Simulation summary

| Compound | Symmetry | Functional | Result | expt. |
|---|---|---|---|---|
| trigonal TlAgTeF6 | P3 | hybrid DFT (HSE06) | calculated minimum direct band gap 5.01 eV; calculated fundamental gap including spin–orbit effects 4.62 eV; calculated min. direct gap (incl. SOC) 4.87 eV | - |
| Cu2BeSnSe4 | I-4 | hybrid DFT (HSE06) | calculated minimum direct band gap 1.20 eV; calculated fundamental gap including spin–orbit effects 1.12 eV; calculated min. direct gap (incl. SOC) 1.12 eV | - |
| trigonal BaCaAg2Sb2 | P-3m1 | hybrid DFT (HSE06) | calculated minimum direct band gap 1.00 eV; calculated fundamental gap including spin–orbit effects 0.12 eV; calculated min. direct gap (incl. SOC) 0.80 eV | - |
| trigonal Ba3BiRh2O9 | P-3m1 | hybrid DFT (HSE06) | calculated minimum direct band gap 0.80 eV | - |
| orthorhombic FeF2 (ferrous fluoride) | Pbcn | r²SCAN+U | calculated minimum direct band gap 2.78 eV | - |
| rhombohedral AgPbZrVO6 | R3m | hybrid DFT (HSE06) | calculated minimum direct band gap 3.21 eV | - |
| monoclinic AgSbSO2F6 | P21/c | hybrid DFT (HSE06) | calculated minimum direct band gap 4.29 eV; calculated fundamental gap including spin–orbit effects 4.16 eV; calculated min. direct gap (incl. SOC) 4.16 eV | - |
| monoclinic La3NSe3 | C2/m | hybrid DFT (HSE06) | calculated minimum direct band gap 2.38 eV; calculated fundamental gap including spin–orbit effects 2.22 eV | - |
| monoclinic AgHfVO5 | C2/c | DFT (r2SCAN) | calculated minimum direct band gap 2.39 eV; calculated fundamental gap including spin–orbit effects 2.22 eV | - |
| monoclinic Na3CrF6 (sodium hexafluorochromate(III)) | P21/c | r²SCAN+U | calculated minimum direct band gap 4.23 eV | - |
| monoclinic GaAl3O6 | Cm | hybrid DFT (HSE06) | calculated minimum direct band gap 4.78 eV | GaAl3O6 (alloy, R-3c): band gap = 7.88 eV (film, XPS energy-loss onset) |
| γ-germanium(IV) nitride | - | hybrid DFT (HSE06) | calculated minimum direct band gap 3.49 eV; calculated fundamental gap including spin–orbit effects 3.42 eV | - |
| monoclinic LaU2O7 | P21/m | r²SCAN+U | calculated minimum direct band gap 1.08 eV; calculated fundamental gap including spin–orbit effects 0.60 eV | - |
| orthorhombic Na2BeS2 | Ibam | hybrid DFT (HSE06) | calculated minimum direct band gap 4.81 eV; calculated fundamental gap including spin–orbit effects 4.64 eV | - |
| orthorhombic Nb2SeSBr2 | Imm2 | hybrid DFT (HSE06) | calculated minimum direct band gap 0.88 eV; calculated fundamental gap including spin–orbit effects 0.88 eV | - |
| Sr2(O2)Br3 | C2/m | r²SCAN+rVV10 | calculated minimum direct band gap 1.80 eV | - |
| monoclinic ZnAl2Cl8 | C2/m | hybrid DFT (HSE06) | calculated minimum direct band gap 5.82 eV; calculated fundamental gap including spin–orbit effects 5.82 eV | - |
| Ba2RuC18H18Cl6 | P-1 | hybrid DFT (HSE06) | calculated minimum direct band gap 3.31 eV; calculated fundamental gap including spin–orbit effects 3.21 eV | - |
| rhombohedral Co3RhS6 | R-3 | hybrid DFT (HSE06) | calculated minimum direct band gap 0.40 eV; calculated fundamental gap including spin–orbit effects 0.39 eV; calculated min. direct gap (incl. SOC) 0.39 eV | - |
| monoclinic CaPH | P21/m | hybrid DFT (HSE06) | calculated minimum direct band gap 1.47 eV; calculated fundamental gap including spin–orbit effects 1.26 eV | - |
| cubic Eu3AsBr3 | Pm-3m | hybrid DFT (HSE06) | calculated minimum direct band gap 0.77 eV | - |
| FeRuO4 | Cmmm | hybrid DFT (HSE06) | calculated minimum direct band gap 1.00 eV | - |
| orthorhombic NbSbO4 | Pna21 | hybrid DFT (HSE06) | calculated minimum direct band gap 3.82 eV; calculated fundamental gap including spin–orbit effects 3.71 eV | band gap = 3.1 eV (powder, diffuse reflectance) |
| RbKIn2Cl8 | I-4 | r²SCAN+rVV10 | calculated minimum direct band gap 4.17 eV | - |
| triclinic C2H4Cl2Pt | P-1 | hybrid DFT (HSE06) | calculated minimum direct band gap 3.70 eV; calculated fundamental gap including spin–orbit effects 3.57 eV; calculated min. direct gap (incl. SOC) 3.60 eV | - |
| monoclinic CaLaGa3OS6 | P21 | hybrid DFT (HSE06) | calculated minimum direct band gap 3.83 eV; calculated fundamental gap including spin–orbit effects 3.80 eV | - |
| monoclinic CsHgIBr2 | P21/m | r²SCAN+rVV10 | calculated minimum direct band gap 2.49 eV; calculated fundamental gap including spin–orbit effects 2.35 eV | - |
| monoclinic Cr2RuS5 | C2/c | r²SCAN+rVV10 | calculated minimum direct band gap 0.43 eV | - |
| monoclinic C6H4N8O3 | C2/c | hybrid DFT (HSE06) | calculated minimum direct band gap 3.72 eV; calculated fundamental gap including spin–orbit effects 3.57 eV | - |
| monoclinic Mg5CrS6 | C2/m | hybrid DFT (HSE06) | calculated minimum direct band gap 2.17 eV | - |
| TlAgBiCl6 | C2 | hybrid DFT (HSE06) | calculated minimum direct band gap 0.88 eV; calculated fundamental gap including spin–orbit effects 0.84 eV | - |
| GeWO5 | P21/c | r²SCAN+rVV10 | calculated minimum direct band gap 3.34 eV | - |